Computed values

We ran r²SCAN on NaAg2PS4 [I-42m] and found that its calculated band gap is 2.03 eV.
We ran PBE+rVV10L on AlBNAs [R3m] (remark: doubtful: the gap is so narrow that the bands may be inverted) and found that its electron effective mass is 0.35 m0.
We ran HSE06 on geikielite (magnesium titanate) and found that its volume per atom is 10.2 Å³ per atom. In the lab, it shows a volume of 10.26 Å³/atom (diffraction).
When RhPtRuAl3 [P4mm] is calculated with PET-OMat-S (machine-learned potential), the lowest zone-center optical phonon frequency (negative if imaginary) is 87.88 cm⁻¹.